We ran DFT-r2SCAN on tetragonal dysprosium copper antimonide DyCuSb2(101) [P4/nmm, no. 129] (outermost layer Sb, subsurface CuSb) and found that its workfunction is 4.56 eV.
We ran DFT-r2SCAN on trigonal scandium gallium aluminum nitride ScGa4AlN6 [P3m1, no. 156] and found that its hole effective mass (harmonic mean over directions) is 0.603 m₀.
When monoclinic bismuth copper oxide Bi5Cu2O12 [C2/m, no. 12] is calculated with DFT-r2SCAN, the unsigned on-site spin magnetic moment (Cu, w/ SOC) is 0.99 Bohr magnetons and the total spin magnetic moment with spin-orbit coupling is 4.99 μB per formula unit.
We ran PBEsol+DMFT at 600 K with a fixed double counting on Ni2VGe [P63/mmc] (double counting: fixed, bands: pbesol, kelvin: 600) and found that its relative DMFT spectral weight of the magnetic ions at the poorer gap edge (taken as 0 for no gap or a gap set by a wide band) is 0.00 %.
When a rhombohedral MgTiO3(10-14)/α-Zn2SiO4(11-20) junction is calculated with r2SCAN+rVV10, the work of interfacial separation is 1.82 J m⁻², the shortest interatomic distance across the interface is 1.91 Å and the dipole potential step across the interface is -1.14 eV.
When orthorhombic potassium lithium oxide K3LiO2 [Ibam, no. 72] is calculated with SevenNet-l3i5 (machine-learned potential) (remark: without LO-TO splitting), the top zone-centre optical mode is 609 1/cm.
We ran DFT-r2SCAN on tetragonal digallium pentatelluride (Ga2Te5) [I4/m, no. 87] (under biaxial strain of +2.4% in the (001) plane) and found that its lowest zone-centre optic mode frequency (negative when imaginary) is 70.02 1/cm, its average lattice thermal conductivity at 300 K is 2.370 W/(m K), its lattice thermal conductivity κ⊥ (normal to c) at 300 K is 1.835 W/(m K), its c-axis component of the lattice thermal conductivity tensor at 300 K is 3.439 W/(m K) and its isotopically pure lattice thermal conductivity κ_pure at 300 K, averaged over x, y and z is 2.404 W/(m K).
We ran DFT-r2SCAN on tetragonal ZrFe2SiP [I4mm, no. 107] and found that its 11 component of the elastic stiffness tensor in Voigt notation is 305 GPa, its 12 component of the elastic stiffness tensor in Voigt notation is 76.8 GPa, its 13 component of the elastic stiffness tensor in Voigt notation is 64.3 GPa, its 33 component of the elastic stiffness tensor in Voigt notation is 268 GPa, its 44 component of the elastic stiffness tensor in Voigt notation is 116 GPa and its 66 component of the elastic stiffness tensor in Voigt notation is 139 GPa.
We ran DFT-HSE06 on antisite arsenic on the tin sublattice (As_{Sn}) in monoclinic AgSnO(AsO4) [C2/c, no. 15] and found that its (+/−) level relative to the valence band maximum is 1.98 eV and its (+/−) level's depth below the conduction band minimum is 0.31 eV.
We ran r2SCAN-L on TiPdGe [P-62m] and found that its atomic volume is 15.7 Å^3/atom. Experimentally, it has a volume of 15.52 Å³/atom (293 K, diffraction).
We ran DFT-r2SCAN on the (10-10) surface plane of hexagonal cesium manganese bromide (CsMnBr3) [P6_3/mmc, no. 194] (19.6 Å thick layer) (remark: not the ground state) and found that its E_vac − E_CBM is 2.70 eV.
When monoclinic PaOBr [C2/m, no. 12] is calculated with r2SCAN+rVV10, the CBM effective mass is 3.60 m₀.
When orthorhombic boron monoselenide (BSe) [Fmm2, no. 42] is calculated with HSE06+D3, the computed band-gap energy is 2.86 eV.
We ran r2SCAN+rVV10 on rhombohedral sodium molybdenum bromide Na6MoBr12 [R-3, no. 148] and found that its energy above the hull (EAH) is 88 meV/atom, its cohesive energy per atom is 2.84 eV atom⁻¹ and its ρ_calc is 3.49 g/cc.
We ran DFT-HSE06 on monoclinic niobium sulfide Nb2S3 [C2/m, no. 12] and found that its computed band-gap energy is 0.00 eV.
When tetragonal potassium lithium magnesium telluride KLiMgTe2 [I-4m2, no. 119] is calculated with DFT-PBEsol, the hole effective mass (harmonic mean over directions) is 0.649 m₀, the shear modulus (VRH average) is 8.05 GPa, the VRH-averaged elastic modulus E is 21.33 GPa, the stiffness matrix element C11 is 46.50 GPa and the stiffness matrix element C12 is 7.12 GPa.
When RuMo2Te4 [P1] is calculated with r2SCAN+rVV10, the energy above the hull (EAH) is 34 meV/atom, the cohesive energy per atom is 4.43 eV atom⁻¹, the ρ_calc is 7.55 g/cc and the E_form (SOC) is -0.316 eV atom⁻¹.
We ran r2SCAN with HSE06's shift on Hf0.76Al0.18La0.06O1.276N0.403 glass (remark: a learned potential made the glass) and found that its computed optical band gap Eg from the Tauc plot is 3.98 eV and its refractive index (633 nm) is 2.194.
We ran r2SCAN+rVV10 on Amm2 La4O4Se3(100) on Fm-3m SrS(100) and found that its work of interfacial separation is 0.687 J m⁻², its shortest interatomic distance across the interface is 2.60 Å and its dipole potential step across the interface is 0.0761 eV.
When RbLiPb2Cl6 [R3] is calculated with r2SCAN+rVV10 shifted to the HSE06 gap, the RI (long-wavelength limit) is 1.90, the high-frequency relative permittivity is 3.60, the refractive index at a wavelength of 589 nm is 1.96, the long-wavelength Δn is 0.011, the Δn(589 nm) is 0.011 and the Abbe no. is 20.
We ran DFT-r2SCAN on rhombohedral Ba3SrMg2Te2O12 [R3m, no. 160] and found that its bulk modulus is 128 GPa.
We ran DFT-HSE06 on interstitial H in cubic Hf3N4 [I-43d] and found that its (+/0) level relative to the valence band maximum is 1.95 eV and its (+/0) level's depth below the conduction band minimum is 0.00 eV.
We ran DFT-r2SCAN on monoclinic sodium uranium titanium nitride Na2UTiN4 [P2/m, no. 10] and found that its atomic volume is 12.9 Å^3/atom.
When Cs4CdP2 [R-3m] is calculated with r2SCAN+rVV10, the effective mass of holes in the a–b plane is 1.6 m₀ and the hole effective mass along c is 1.4 m₀.